ferroelectric TaLiO3 [R3c]
functional: r2SCAN
distance to the convex hull: 0.0 meV/atom
E_coh per atom: 6.56 eV/atom
density: 7.45 g/cc
formation energy with SOC: -2.943 eV/atom
expt.: density = 7.5 g/cm³ (single crystal), formation enthalpy = -1416 kJ/mol, or -2.935 eV/atom (rhombohedral, powder, 298 K, oxide melt solution calorimetry with thermochemical cycle)

monoclinic W2Nd2O9 [P21/c]
functional: r2SCAN
remark: 4f levels left out
distance to the convex hull: 0.0 meV/atom
density: 7.94 g/cc
formation energy with SOC: -2.970 eV/atom